## LaMn2PN in #63
r2SCAN meta-GGA results
elastic constant (C11): 209 GPa
elastic constant (C12): 65.8 GPa
elastic constant (C13): 75.2 GPa
elastic constant (C22): 232 GPa
elastic constant (C23): 27.9 GPa
elastic constant (C33): 199 GPa

## C2H6AlCl3Se in Pbcm
r2SCAN+rVV10 results
electron mass (along c): 1.0 m_e
electron mass (along a): 1.4 m_e
electron mass (along b): 1.5 m_e

## ordered Mg0.2Cd0.8Te in #160, evaluated at temperature T = 300 K
r2SCAN+rVV10 results
frequency below which heat is carried (50%): 23 cm-1
frequency below which heat is carried (90%): 59 cm-1

## FeRh2Ir9 in #123
r2SCAN meta-GGA results
volume: 14.0 Å³/atom

## Hg3VS2F6 in #12, evaluated at temperature T = 300 K
r2SCAN+U+rVV10 results
lattice thermal conductivity: 1.1 W/(m K)
isotopically pure lattice thermal conductivity: 1.1 W/(m K)
lattice thermal conductivity in 100 nm grains: 0.94 W/(m K)
lattice thermal diffusivity: 0.54 mm²/s
isochoric heat capacity: 2.11 MJ/(m³ K)
heat capacity weighted anharmonic linewidth percent of frequency: 7.1

## cadmium sulphite (CdSO3) in #148
r2SCAN meta-GGA results
hole mass (in the ab plane): 15 m_e
hole mass (along c): 4.1 m_e

## cubic bismuth tin oxide
r2SCAN meta-GGA results
calculated band gap: 3.14 eV
observed: Bi2Sn2O7 (phase not stated): optical gap 2.79 eV (powder, direct-transition Tauc plot, UV-vis diffuse reflectance)

## NbMnIrGa in #216
r2SCAN meta-GGA results
reflectance (450 nm): 45 %
reflectance (550 nm): 52 %
reflectance (633 nm): 48 %
reflectance (650 nm): 48 %

## IrBi2 in #12
r2SCAN+rVV10 results
remark: metallic, and in good metals electrons carry most of the heat
bulk over shear modulus: 2.90
longitudinal sound speed: 2.42 km/s
transverse sound speed: 1.18 km/s
mean sound speed: 1.32 km/s
Debye temperature: 133 K
minimum lattice thermal conductivity: 0.30 W/(m K)

## SrIr2GeSi in #107
r2SCAN meta-GGA results
interband ε2 (3 eV): 12
interband ε2 (5 eV): 7.4

## Li2PdSb in #216
r2SCAN meta-GGA results
states at the Fermi level per eV per atom of its element (Pd 4d): 0.35
states at the Fermi level per eV per atom of its element (Sb 5s): 0.030
states at the Fermi level per eV per atom of its element (Sb 5p): 0.71

## Au4AlGa3Te8 in #1
DFT (PBEsol) results
volume: 29.5 Å³/atom

## ordered Ti0.5Hf0.5Ga3 in #123
PBEsol+DMFT results
calculated band gap: 0.00 eV

## tantalum(IV) oxide (TaO2) in #14
HSE06 hybrid DFT results
calculated band gap: 0.94 eV
observed: TaO2 (P42/mnm): band gap 0.3 eV (film, spectroscopic ellipsometry)

## MgZrN2 in #62
r2SCAN shifted to the HSE06 gap results
calculated onset above band gap: 0.53 eV
onset of direct absorption at 10 per μm: 3.54 eV
direct absorption at 589 nm: 0.00 per μm
efficiency of an ideal solar cell 0.5 μm thick by direct absorption: 5.7 %

## Zr2Cu2Ag in #127
r2SCAN meta-GGA results
colour CIELAB (L*): 75
colour CIELAB (a*): 3
colour CIELAB (b*): -3
colour CIELAB (C*): 4

## Ce6NbO12 in #148
r2SCAN+U results
field gradient Vzz (Nb): 8.30 ×10²¹ V/m²
field gradient's asymmetry (Nb): 0.00
quadrupole coupling size (Nb): 64.2 MHz
highest NQR line (Nb): 10.7 MHz

## NaU2O2Br6 in Immm
r2SCAN+rVV10 results
energy above hull: 23 meV/atom
cohesive energy: 4.63 eV/atom
density: 5.30 g/cm³
formation energy with spin-orbit coupling: -2.123 eV/atom

## Sc2Mn2Ni3Ru in Fmmm
HSE06 hybrid DFT results
formation energy: -0.50 eV/atom

## Sc2GeS4 in #227
DFT (PBEsol) results
bulk modulus: 61 GPa

## LiPrO2 in P21/c, Fe on Li's site
r2SCAN with HSE06 band edges results
remark: further charges may be stable
emission width at 300 K (electron capture at charge +2): 0.65 eV

## ordered Hg0.25Cd0.75Se in #215, Hg-site La
r2SCAN+rVV10 with HSE06 band edges results
remark: further charges may be stable
transition level above valence band (+1/0): 1.06 eV
transition level below conduction band (+1/0): 0.01 eV

## AuSc31Se32S16 in C2/m, (131) surface
r2SCAN meta-GGA results
surface energy: 0.52 J/m2

## Pt2Si(101)/Ru(0001) interface
r2SCAN+rVV10 results
work of separation: 3.45 J/m²
shortest distance across: 2.55 Å
contact potential: 0.05 eV